crystal & symmetry & system & theory & remark & result & experimental value \\
\hline
RuAuZnSn & F$\bar{4}$3m & - & DFT-HSE06 & doubtful: differences from other cells or methods may come from unequal k-meshes, smearings or other settings & lowest zone-center optical phonon frequency (negative if imaginary) 81.37 cm⁻¹ & - \\
MgLaScCd & F-43m & +2% uniaxial strain along [100], other dimensions held & DFT-PBEsol & without LO-TO splitting & highest Γ-point phonon frequency 215 cm⁻¹ & - \\
MgZnS2 & P-4m2 & Zn vacancy, in the growth that favours it most & r2SCAN with HSE06 band edges & further charges may be stable & defect formation energy of the +4 charge state for E$_{F}$ at the valence band edge 1.61 eV; defect formation energy of the +3 charge state for E$_{F}$ at the valence band edge 1.22 eV; defect formation energy of the +2 charge state for E$_{F}$ at the valence band edge 1.20 eV; defect formation energy of the +1 charge state for E$_{F}$ at the valence band edge 2.62 eV; defect formation energy of the 0 charge state for E$_{F}$ at the valence band edge 2.86 eV; defect formation energy of the -1 charge state for E$_{F}$ at the valence band edge 3.75 eV & - \\
CaIn$_{2}$Sb & P4/mmm & - & DFT-PBEsol & - & heat of formation -0.45 eV per atom & - \\
RbBaScSi$_{3}$O$_{9}$ & P2$_{1}$/c & K$_{\mathrm{Ba}}$ center & r2SCAN with HSE06 band edges & further charges may be stable & unpaired-electron count n$_{unp}$ at a net charge of 0 1; unpaired-electron count n$_{unp}$ at a net charge of -1 0.00 & - \\
Pb$_{0.633}$Hg$_{0.367}$Te & Fm$\bar{3}$m & random mixed crystal & DFT-HSE06 & - & theoretical electronic band gap 0.65 eV & - \\
Zr2Tc & Cmcm & - & DFT-r2SCAN & - & mean Zr Bader volume 17.1 Å^3; mean Tc Bader volume 24.5 Å^3 & - \\
PbFCl-type calcium hydride bromide (001)/cubic germanium(100) stack, lattice match 3 & - & - & r2SCAN+rVV10 & - & interface separation energy 0.314 J/m²; shortest distance across the interface 2.84 Å; potential step due to the interface dipole -0.0710 eV & - \\
C16H8F6O6S2 & P-1 & - & r2SCAN+rVV10 & - & C 2p orbital occupancy per atom 2.5; C 2p-band center vs. VBM (occupied states) -5.48 eV; H 1s orbital occupancy per atom 0.7; H 1s-band center vs. VBM (occupied states) -6.23 eV; O 2p orbital occupancy per atom 4.5; O 2p-band center vs. VBM (occupied states) -5.40 eV & - \\
Li$_{2}$BeGeSe$_{4}$ & I$\bar{4}$ & - & DFT-PBEsol & - & stiffness matrix element C33 50.98 GPa; stiffness matrix element C44 28.90 GPa; frequency of the highest optical mode at Γ in the computed cell 497.4 cm⁻¹; ν$_{H}$ 0.313; polycrystalline longitudinal sound velocity 4.069 km/s; speed of sound (shear waves, polycrystal) 2.125 km/s & - \\
antiperovskite Ni$_{3}$CdN & - & - & DFT-r2SCAN & - & energy cost of the most favourable interchange of two atoms of different species 2.44 eV & - \\
Sr$_{3}$GeO$_{5}$ & P4/ncc & V$_{\mathrm{O}}$ center, site 4c at 0.25 0.25 0.29 & r2SCAN with HSE06 band edges & further charges may be stable & charge-state transition level (+/2+) referenced to the VBM 2.90 eV; charge-state transition level (+/2+) under the CBM 1.73 eV; charge-state transition level (0/+) referenced to the VBM 4.08 eV; charge-state transition level (0/+) under the CBM 0.54 eV & - \\
monoclinic aluminum niobate & - & - & an optimally tuned hybrid (PBE-based) & - & tuned fraction of short-range exact exchange 25.6 %; quadratic spread of the Wannier function used to tune the functional 1.05 Å² & - \\
delafossite copper gallium oxide & - & - & DFT-r2SCAN & - & average net Bader charge per Cu atom 0.58 e; average net Bader charge per Ga atom 1.99 e; average net Bader charge per O atom -1.29 e & - \\
D022 NbPd$_{3}$ & I4/mmm & - & DFT-r2SCAN & - & plasma energy ħω_p 4.53 eV; root-mean-square Fermi velocity 5.12 ×10⁵ m/s; ρλ 13.4 ×10⁻¹⁶ Ω m²; lowest free-carrier plasma energy 3.61 eV; maximum plasma energy ħω_p 4.93 eV; resistivity–mean free path product along the best axis 11.5 ×10⁻¹⁶ Ω m² & - \\
BaCa$_{2}$F$_{6}$ & C2/m & - & DFT-r2SCAN & - & K/G 2.86; longitudinal sound velocity 4.32 km/s; S-wave velocity V$_{S}$ 2.11 km/s; mean sound velocity v$_{m}$ 2.37 km/s; Debye temperature T$_{D}$ 263 K; minimum lattice thermal conductivity κ$_{min}$ 0.66 W m-1 K-1 & - \\
BiSc$_{3}$Ti$_{5}$O$_{16}$ & C2/m & no spin & DFT-r2SCAN & - & density 4.36 g/cm³; E$_{coh}$ per atom 6.58 eV per atom & - \\
Sr$_{2}$ZnGe & P2$_{1}$/m & - & DFT-r2SCAN & - & energy above the ground-state hull 39 meV per atom; E$_{coh}$ per atom 2.75 eV per atom; density 4.36 g/cm³ & - \\
MgCu$_{2}$Ag & P3m1 & - & DFT-r2SCAN & - & density 7.15 g/cm³; energy above the convex hull of competing phases 66 meV per atom; E$_{coh}$ per atom 3.13 eV per atom; N(E$_{F}$) 0.32 per eV per atom & - \\
RbMnW$_{2}$O$_{8}$ & C2/m & - & r2SCAN + SOC & - & magnetocrystalline anisotropy energy per unit volume 1.24 MJ/m³; anisotropy energy E$_{ani}$ 1.6 meV per magnetic atom & - \\
Ba$_{4}$Nb$_{2}$WO$_{12}$ & R3m & hole transport & r2SCAN + SOC & The holes are so heavy that they may hop rather than move in bands, which the calculation assumes & absolute Seebeck coefficient S(T = 900 K) at doping level N = 1e+18 cm⁻³ 858 μV/K; absolute Seebeck coefficient S(T = 900 K) at doping level N = 1e+19 cm⁻³ 660 μV/K; absolute Seebeck coefficient S(T = 900 K) at doping level N = 1e+20 cm⁻³ 461 μV/K; absolute Seebeck coefficient S(T = 900 K) at doping level N = 1e+21 cm⁻³ 260 μV/K & - \\
(100) 3C-silicon carbide surface & - & C-terminated, with Si beneath & DFT-r2SCAN & - & electron work function 4.81 eV & SiC (3C, F-43m): work function 5.2 eV (300 K) \\
Rb3K3Cd6As5P & P31m & - & DFT-PBEsol & - & volume per atom 29.9 Å^3/atom & - \\
Na$_{2}$PtC$_{2}$ & P$\bar{3}$m1 & - & DFT-r2SCAN & - & elastic stiffness C11 51.1 GPa; elastic stiffness C12 22.1 GPa; elastic stiffness C13 15.4 GPa; elastic stiffness C33 479 GPa; elastic stiffness C44 9.1 GPa; elastic stiffness C14 -6.3 GPa & - \\
tetragonal tantalum dioxide (100)/β-W(110) stack & - & - & r2SCAN+rVV10 & - & interface separation energy 2.85 J/m²; shortest distance across the interface 2.00 Å & - \\
Mg$_{4}$FeO$_{5}$ & P$\bar{1}$ & - & r2SCAN+U & - & electric field gradient V$_{zz}$ at Fe 18.7 ×10²¹ V/m²; EFG asymmetry parameter η at the Fe site 0.24 & - \\
Mn$_{3}$Pd$_{5}$ & P4/mmm & - & DFT-r2SCAN & - & volume per atom 14.8 Å^3/atom & - \\
manganese orthotellurate (Mn$_{3}$TeO$_{6}$) & R$\bar{3}$ & - & r2SCAN+U & - & volume per atom 12.2 Å^3/atom & volume 12.11 Å³/atom (293 K, diffraction) \\
Ta$_{2}$Pd$_{9}$Zn & P4/mmm & - & DFT-r2SCAN & - & shear modulus 88.2 GPa; Young modulus 231 GPa; Poisson coefficient 0.31; density 12.8 g/cm³; incompressibility K 201 GPa; universal anisotropic index 0.38 & - \\
Sr$_{2}$FeRh$_{2}$ & C2/c & - & DFT-r2SCAN & - & net magnetization 0.00 μB/atom & - \\
KF & Fm-3m & - & revPBE & - & volume per atom 21.4 Å^3/atom & volume 19.11 Å³/atom (diffraction) \\
a-La$_{2}$O$_{3}$-Sc$_{2}$O$_{3}$ (molar ratio 76:24) & - & - & r2SCAN+rVV10 & a learned potential made the glass & density 5.861 g/cm³; Young modulus 85.381 GPa; average cation coordination number 6.250; average bond length 2.382 Å; per-atom formation energy -3.693 eV per atom & - \\